r2SCAN run on Co2 Ga2 Mg1 in #127 finished: average volume per atom = 13.6 Å³ per atom
SCAN+rVV10 run on Cu1 F1 Mg1 Te1 in #129 finished: average volume per atom = 16.3 Å³ per atom
PET-OMat-S (machine-learned potential) run on Al2 Ga2 N3 P1 in #8, -1% [001] uniaxial strain finished: average volume per atom = 13.3 Å³ per atom
r2SCAN+rVV10 run on Mo16 O87 Se1 V16 in #8 finished: average volume per atom = 13.9 Å³ per atom
LDA run on Cs1 K2 O4 Sb1 in #82 finished: average volume per atom = 20.5 Å³ per atom
LDA run on In2 N1 Ni6 in #225 finished: average volume per atom = 11.3 Å³ per atom
MACE-MPA-0 (machine-learned potential) run on Al2 Ga1 N4 Sc1 in #156, -1.5% [0001] uniaxial strain finished: average volume per atom = 11.8 Å³ per atom
r2SCAN run on Al1 Ga2 N1 P2 in #119, -3% [001] uniaxial strain finished: average volume per atom = 16.9 Å³ per atom
r2SCAN run on D019 ZrNi3 finished: average volume per atom = 12.8 Å³ per atom [measured: volume 13.27 Å³/atom (diffraction)]
r2SCAN run on Ga6Se in P21/c finished: average volume per atom = 21.3 Å³ per atom
LDA run on palmierite-type barium orthovanadate, pressurized to 8 GPa finished: average volume per atom = 13.9 Å³ per atom [measured: Ba3V2O8 (R-3m) at ambient pressure: volume 15.79 Å³/atom (diffraction)]
r2SCAN+rVV10 run on KHgAuSe2 in P2/c finished: average volume per atom = 28.2 Å³ per atom